We ran r2SCAN with HSE06 band edges on Ga on Ge's site in Ge7Si25 (space group P1) (site 1a at 1.0 0.99 0.25) and found that its acceptor level (1-/0) above E_v is 0.03 eV and its acceptor level (1-/0) below E_c is 1.03 eV.
We ran DFT (r2SCAN) on interfacial Al occupying Ge or Si lattice sites in the SiO2/Si0.5Ge0.5(001) heterostructure (1.62×10¹⁴ per cm²) (remark: includes band bending; an idealized interface; this method failed its lab check) and found that its dopant-induced potential step at the SiO2/Si0.5Ge0.5 interface (positive when SiO2 bands rise relative to Si0.5Ge0.5) is 0.64 eV.
When unstrained O3W (P21/c) is measured, the electron mass is 0.9 m_e (298 K, approximate value). When O3W (space group P-42_1m) (-2.4% uniaxial strain along [001]) is calculated with DFT (r2SCAN) (remark: doubtful: the cell's symmetry or starting geometry may have kept it from a lower structure), the electron effective mass m* is 0.44 m_e.
When electrons in Ba2ZrS4 (space group I4/mmm) is calculated with HSE06 + SOC, the Seebeck coefficient S at T = 600 K and doping concentration 1e+18 cm⁻³ is -510 μV/K, the Seebeck coefficient S at T = 600 K and doping concentration 1e+19 cm⁻³ is -312 μV/K and the Seebeck coefficient S at T = 600 K and doping concentration 1e+20 cm⁻³ is -119 μV/K.
In the lab, Cu2AlGaTe4 (alloy, I-42d) shows a band gap of 1.42 eV (nanostructure). We ran DD-RSH-CAM on Cu2AlGaTe4 (space group I-4) and found that its theoretical electronic band gap is 1.77 eV.
When cubic CuS4Ti2 is calculated with DFT (r2SCAN), the asymmetry parameter of the electric field gradient at S is 0.00, the unsigned quadrupole coupling constant (QCC) of S is 3.07 MHz and the highest nuclear quadrupole resonance frequency of sulfur is 1.53 MHz.
We ran DFT (r2SCAN) on GeNi3Zn2 (space group Cmmm) and found that its average Bader volume of Ni is 11.7 Å³, its average Bader volume of Zn is 11.3 Å³ and its average Bader volume of Ge is 13.0 Å³.
When V_P (q = 0) in B-type AlO9P3 (space group P2_1/c) (site 4e at 0.42 0.61 0.21, P-rich) is calculated with DFT (r2SCAN), the unrelaxed defect formation energy is 15.96 eV.
We ran r2SCAN with HSE06 band edges on Al_Be in BeCd4S5 (space group I-4) (in the growth that favours it most) and found that its formation energy E_f of the defect with charge +1 for a Fermi level at the top of the valence band is -2.20 eV and its formation energy E_f of the defect with charge 0 for a Fermi level at the top of the valence band is 0.36 eV.
We ran DFT (r2SCAN) on TiAu2 (space group I4/mmm) (no spin) and found that its bulk modulus K is 170 GPa.
When Hf5Os4Co (space group P4/mmm) (+3% biaxial strain in the (001) plane) is calculated with SevenNet-l3i5 (machine-learned potential), the E(ε) − E(0) is 17.14 meV per atom and the average in-plane normal stress (+ tensile, − compressive) is 5.526 GPa.
When K5AgI4 (space group I4/mmm) is calculated with r2SCAN+rVV10, the heat of formation is -1.29 eV atom⁻¹.
We ran DFT (r2SCAN) on Sc3Y (space group Imm2) and found that its bulk modulus K is 51 GPa.
We ran DFT (r2SCAN) on BiCa2Ge3Pd4 (space group P-4m2) and found that its ρλ product along the least favorable axis is 79.4 ×10⁻¹⁶ Ω m².
When La2Sn2O7 (space group P21/c) is calculated with DFT (r2SCAN), the crystal density is 5.46 g/cm³, the energy relative to competing phases is 223 meV per atom and the cohesive energy is 5.68 eV atom⁻¹.
Experiment gives Ba3Dy2P4S16 (Pbcn) a = 19.112, b = 10.265, c = 12.602 Å (293 K, diffraction, on the paper's own axes). We ran BLYP on Ba3Dy2P4S16 (space group Pbcn) and found that its lattice parameter a is 19.979 angstrom, its b is 10.676 angstrom and its unit-cell edge length c is 13.086 angstrom.
When the Cu2O3Si(103) surface (space group P2_12_12_1) is calculated with DFT (r2SCAN), the γ_surf is 0.84 J/m^2.
We ran r2SCAN+rVV10 with HSE06 band edges on F_Se in AgInMg2Se4 (space group I-42m) (in the growth that favours it most) and found that its formation energy E_f of the defect with charge +1 for a Fermi level at the top of the valence band is 0.67 eV and its formation energy E_f of the defect with charge -1 for a Fermi level at the top of the valence band is 3.53 eV.
We ran r2SCAN+rVV10 on AuGa2Te4 (space group P-42m) and found that its average Bader volume of Au is 28.4 Å³, its average Bader volume of Ga is 17.9 Å³ and its average Bader volume of Te is 37.0 Å³.
We ran DFT (r2SCAN) on GeN4SnZn2 (space group Pmn2_1) and found that its electron Fröhlich coupling constant is 0.341, its electron polaron binding energy E_p is 27 meV, its electron-polaron mass m_pol is 0.15 m_e, its α_h is 0.969 and its binding energy of the hole polaron is 77 meV.
When CoIn5Tm (space group P4/mmm) is calculated with DFT (r2SCAN), the mean imaginary part of the interband dielectric function from 800 to 2500 nm is 31.
When the (100) surface of CaFe2SiP (space group I4mm) (7.7 Å film) is calculated with DFT (r2SCAN) (remark: doubtful: it includes the strain energy of another functional's geometry), the γ_surf is 1.58 J/m^2.
We ran DFT (r2SCAN) on a dilute S solute in TiCoSi (space group Pnma) (remark: it replaces Si) and found that its E_sol at the solubility limit is 0.91 eV and its solute relaxation volume is -3.7 Å³ per solute atom.
We ran DFT (r2SCAN) on Ba7HfN6 (space group Pbcn) and found that its average Bader volume of Ba is 27.0 Å³, its average Bader volume of Hf is 13.1 Å³ and its average Bader volume of N is 20.5 Å³.